- Na5P3O10 (C2/c, Z = 4, diffraction): cell volume V (experimental) 941.9 Å³
- Mn3P (I-4, 32 atoms per cell, Guinier X-ray powder diffraction): cell volume V (experimental) 385 Å³